Simulation summary

Calculations on rutile SnO2 in No. 136 (+1% biaxial strain in the (100) plane) with r2SCAN yield a min. optical phonon freq. at Γ (imag. as negative) of 125.8 cm-1.
Calculations on ScRh3 in No. 221 (on the lattice of TaRh3) with PET-OMat-S (machine-learned potential) yield a min. optical phonon freq. at Γ (imag. as negative) of 154.4 cm-1.
With r²SCAN+rVV10, we obtain for TlYIn2Br6 in No. 146 an energy above the ground-state hull of 60 meV/atom, an atomization energy per atom of 3.39 eV per atom, a crystal density of 4.75 g/cm³ and a formation energy with SOC of -1.281 eV per atom.
Calculations on an Al_{i} center in θ-Al2O3 (in the growth that favours it most) with r²SCAN with HSE06 band edges (remark: further charges may be stable) yield a defect formation energy ΔHD,q (q = +3, EF = EV) of -7.20 eV, a defect formation energy ΔHD,q (q = +2, EF = EV) of -2.56 eV and a defect formation energy ΔHD,q (q = +1, EF = EV) of 1.95 eV.
Calculations on C13H14Br2 in No. 2 with r²SCAN+rVV10 yield a B0 of 9 GPa.
Calculations on Ca2N2F in C2/c (on the lattice of Ba2N2F) with PBEsol (remark: without LO-TO splitting) yield a highest-frequency Γ mode without LO–TO splitting of 1181 cm-1.
Calculations on Ba2ZnO3(001) surface in No. 15 (outermost layer O, subsurface Ba, from the bulk band edges) with r2SCAN yield a VBM depth below vacuum of 4.35 eV.
With r2SCAN, we obtain for Cr3N2 in No. 167 a site-averaged Cr spin moment (incl. induced contributions) of 2.25 Bohr magnetons.
Calculations on V2CrGa2 in No. 12 with r2SCAN yield a (ρλ)_max (worst transport axis) of 49.3 ×10⁻¹⁶ Ω m².
As measured, unstrained LaBi2O4Cl (P21/c) has a band gap of 2.79 eV (powder, optical absorption edge). Calculations on LaBi2O4Cl in No. 123 (-0.5% biaxial strain in the (001) plane) with HSE06 yield a calculated energy gap of 2.25 eV.
Calculations on Pt2Ge3S2Se3 in No. 160 (at 0.5 GPa) with r2SCAN (remark: without LO-TO splitting) yield a highest-frequency Γ mode without LO–TO splitting of 251 cm-1.
With r²SCAN+rVV10, we obtain for Ho3Er2Se6 in C2/m a V/N of 24.4 Å^3/atom.